Simulation summary

Q: What does rev-vdW-DF2 give for PtHg8 (I4/mmm, No. 139)?
A: The density of states within about 0.2 eV of the Fermi energy is 0.448 states/eV per atom.

Q: What does LDA give for ZrTiPt2Si2 (P-4m2, No. 115)?
A: The average electron effective mass is 0.48 m0.

Task: estimate the r²SCAN result for BaNb4O6 (P4/mmm).
Answer: lightness (L*) 71, a* coordinate in CIELAB color space -2, b* 12 and C*ab 13

Task: estimate the r²SCAN result for SrNbO2 (Immm, No. 71).
Answer: theoretical density 5.90 g/cc, signed distance to the hull of all other phases (positive above) 187 meV atom⁻¹ and cohesive energy 5.98 eV/atom

Task: estimate the r2SCAN+rVV10 with HSE06 band edges result for R-3c Cr2O3(01-12) on Pcca BiGaO3(100), fit 3.
Answer: valence band offset (Cr2O3 relative to BiGaO3) 0.216 eV and conduction band offset (Cr2O3 relative to BiGaO3) 1.82 eV

Q: What does r²SCAN give for RbAu (Pm-3m, No. 221)?
A: The average electron effective mass is 0.27 m0.

Q: What does r2SCAN+rVV10 with HSE06 band edges give for Mo0.5W0.5Te2 on MoSe2 (remark: this method failed a lab check: barrier for holes)?
A: The valence band offset (MoSe2 relative to Mo0.5W0.5Te2) is -0.631 eV.

Task: estimate the r2SCAN with HSE06 band edges result for a Ga-on-Y antisite in Y4Ga2O9 (P21/c, No. 14) (site 4e at 0.27 0.1 0.8) (remark: further charges may be stable).
Answer: ε(+/0) − Ev 1.11 eV and Ec − ε(+/0) 4.23 eV

Q: What does r²SCAN give for La3Rh2Zn2Si4 (Immm)?
A: The reflectance (λ = 450 nm) is 49 %, the reflectance (λ = 550 nm) is 52 %, the reflectance (λ = 633 nm) is 48 % and the reflectance (λ = 650 nm) is 47 %.

Task: estimate the vdW-DF-cx result for La2Ti2SiO9 (C2/m, No. 12) (remark: doubtful: it includes the strain energy of another functional's geometry).
Answer: E_form -3.42 eV/atom

Task: estimate the r²SCAN result for HfCoAl4 (Pmma, No. 51).
Answer: N_5d(EF) of Hf in states/(eV·Hf atom) 1.33, N_3d(EF) of Co in states/(eV·Co atom) 0.86 and N_3p(EF) of Al in states/(eV·Al atom) 0.18

Task: estimate the mTASK result for In2HfN3 (P-3m1, No. 164).
Answer: density of states within about 0.2 eV of the Fermi energy 0.268 states/eV per atom

Q: What does HSE give for an O self-interstitial in Ti–O glass (33.3 at.% Ti and 66.7 at.% O) (mean over sites) (remark: this method failed its lab check; a learned potential made the glass)?
A: The ε(+/0) − Ev is 1.77 eV, the Ec − ε(+/0) is 2.47 eV, the ε(0/-) − Ev is 2.74 eV, the Ec − ε(0/-) is 1.50 eV, the ε(-/2-) − Ev is 1.69 eV and the Ec − ε(-/2-) is 2.55 eV.

Task: estimate the r²SCAN result for Hf6Ga2N (P-3m1, No. 164).
Answer: density of states within about 0.4 eV of the Fermi energy 0.731 states/eV per atom

Task: estimate the PET-MAD-S 1.6+D3(BJ) (machine-learned potential) result for monoclinic GaTe (remark: without LO-TO splitting).
Answer: highest-frequency Γ mode without LO–TO splitting 294 cm⁻¹
As measured, it has a highest zone-centre phonon of 283.8 cm⁻¹ (monoclinic, angle-resolved polarized Raman).

Q: What does r²SCAN give for Zr2WC3 (P-3m1, No. 164)?
A: The calculated bandgap energy is 0.00 eV.